- Cu2CdSiS2Se2 (space group Fmm2), at 1 GPa: r²SCAN computed smallest direct gap 1.153 eV
- CsRbLi2Hg2Te4 (space group Cmm2): GGA-PBEsol (remark: doubtful) mean electron effective mass 0.41 electron masses
- La6Sn3O2 (space group I4/mmm): r²SCAN electron phonon coupling lambda 0.39, three lowest branches share of lambda 11 %, superconducting temperature 0.19 K, superconducting temperature anisotropic 0.27 K, superconducting temperature by McMillan's formula 0.22 K, superconducting temperature by Allen and Dynes formula 0.22 K
- MgZn2WO6 (space group R3): r²SCAN powder d 2.38 pm/V, largest d with pump and harmonic polarised alike 3.63 pm/V, Miller ratio 0.050 pm/V
- ordered K0.5Na0.5TlI2 (space group P2/m), -1.5% uniaxial deformation along [100]: HLE16 computed band gap 4.5 eV
- Ta2AlC MAX phase (space group P63/mmc), -3% biaxial strain in the (11-20) plane, other dimensions held: PET-MAD-S 1.6 (machine-learned potential) lowest optical phonon at the zone centre (negative if imaginary) 67.41 cm⁻¹
- hexagonal titanium diboride: r²SCAN quadrupole coupling size (B) 0.286 MHz, highest NQR line (B) 0.143 MHz [lab value: quadrupole coupling = 0.33 MHz (for B, for ¹¹B, at room temperature, by nuclear magnetic resonance, on a powder)]
- HfNbS (space group Pnma): r²SCAN net magnetic moment 0.0 μB per atom
- Hf(HPO3)2 (space group P-3): r2SCAN+rVV10 quadrupole coupling size (H) 0.120 MHz, highest NQR line (H) 0.090 MHz, field gradient Vzz (P) -3.34 ×10²¹ V/m², field gradient's asymmetry (P) 0.00, field gradient Vzz (O) 8.85 ×10²¹ V/m², field gradient's asymmetry (O) 0.07
- BiSbSeTe2 (space group P2/m), -1.5% uniaxial deformation along [010]: LDA volume 30 Å³ per atom
- NaBiSn2Br8 (space group P2/m): r²SCAN r2SCAN gap without the coupling 2.12 eV
- calcium thioaluminate (space group P-42m): HSE06 density 2.113 g/cm³, mean distance to the nearest neighbour 2.333 Å, lattice constant a 5.169 Å, lattice constant c 6.539 Å, mean distance from the Ca site to its 4 nearest neighbours 2.713 Å
- Ta7Mo (space group I4/mmm): EAM (force field) volume 18 Å³ per atom
- wolframite-type indium vanadate (space group P2/c): r²SCAN highest polar longitudinal frequency 864 cm-1
- CdZn3S3Se (space group Pmm2): PET-OMAD-S (machine-learned potential) formation energy -0.7 eV per atom
- Ti4VAu3 (space group P4/mmm): r²SCAN density 10.4 g/cm³
- amorphous Sn57In20Ga14Al9 oxide: r2SCAN+rVV10 (remark: a learned potential made the glass; this method failed its lab check; its conductivities tend to be low) Allen-Feldman thermal conductivity at 300 K 0.808 W/(m K), thermal diffusivity at 300 K 0.324 mm²/s
- Ca3Sn5 (space group Cmcm): linear response in r2SCAN electron-phonon coupling λ in r2SCAN 0.52
- Cu7Zn4Ge (space group P-1): r²SCAN field gradient Vzz (Ge) 1.65 ×10²¹ V/m², field gradient's asymmetry (Ge) 0.34, quadrupole coupling size (Ge) 7.81 MHz, highest NQR line (Ge) 1.29 MHz
- In2Se3-tet/In2Se3-oct vdW heterojunction: r2SCAN+rVV10 with HSE06 band edges (remark: unreliable, as it has next to no gap; this method failed a lab check: barrier for holes) hole barrier from the lower sheet into the upper -1.236 eV
- BiSbTeO6 (space group P-31c): r²SCAN electron density of states mass 0.52 m_e, effective density of conduction states at 300 K 9.4e+18 per cm³, distance to the next conduction band 0.65 eV, hole mass 1.2 m_e, hole density of states mass 1.3 m_e, effective density of valence states at 300 K 3.5e+19 per cm³
- Tl2PtBrCl5 (space group I4mm): HSE06 computed band gap 2.3 eV
- indium iodate (space group R-3): r2SCAN+rVV10 mean Bader basin volume (In) 11.4 Å³, mean Bader basin volume (I) 16.3 Å³, mean Bader basin volume (O) 14.5 Å³
- YBi2RuO8 (space group Cmmm): r²SCAN field gradient Vzz (Ru) 2.44 ×10²¹ V/m², field gradient's asymmetry (Ru) 0.99, quadrupole coupling size (Ru) 27.1 MHz, highest NQR line (Ru) 7.19 MHz
- In3SeS3 (space group I-43m), (100) surface: r²SCAN surface energy 0.2 J/m²
- Mg4Ag5Al (space group P4/mmm): r²SCAN mean Bader charge (Mg) 1.56 e, mean Bader charge (Ag) -1.46 e, mean Bader charge (Al) 1.10 e
- TbIrSi (space group Pnma), (100) slab, a half layer of Tb termination above Ir, Si, Si, Ir, 2 Tb and Ir: r²SCAN tensile surface stress averaged over directions 2.4 N/m
- Sc4NiCu2Zn (space group R-3m): r²SCAN bulk modulus 96 GPa
- MgCuP (space group Pnma): r2SCAN+SOC (remark: The undoped crystal's own electrons and holes change the coefficient by 10 μV/K or more up to 10¹⁸ per cm³ at 300 K, up to 10¹⁹ at 600 K and up to 10²⁰ at 900 K, and the second set's often at heavier doping and lower temperature too. Those values, of which some even have their sign reversed, hang on the gap, and on giving electrons and holes the same relaxation time. r2SCAN usually makes a gap too narrow. HSE06 gives these bands a gap of 0.50 eV) undoped Seebeck coefficient (a, 300 K) -428 μV/K, undoped Seebeck coefficient (a, 600 K) -262 μV/K, undoped Seebeck coefficient (a, 900 K) -194 μV/K, undoped Seebeck coefficient (b, 300 K) 297 μV/K, undoped Seebeck coefficient (b, 600 K) 182 μV/K, undoped Seebeck coefficient (b, 900 K) 135 μV/K
- AuInCr4S8 (space group F-43m): r²SCAN sizes of spin moments (with spin-orbit coupling, Cr) 2.78 μB, net spin moment (with spin-orbit coupling) 12.00 μB per formula unit
- Cs3RbK4Cl8 (space group R-3m): r2SCAN+rVV10 field gradient Vzz (Cs) -4.96 ×10²¹ V/m², field gradient's asymmetry (Cs) 0.42, quadrupole coupling size (Cs) 0.411 MHz, highest NQR line (Cs) 0.086 MHz, field gradient Vzz (Rb) -2.69 ×10²¹ V/m², field gradient's asymmetry (Rb) 0.00
- Pm-3n Mo3Ge(100) on Im-3m K(100): r2SCAN+rVV10 work of separation 1.15 J/m², shortest distance across 3.35 Å, contact potential 2.58 eV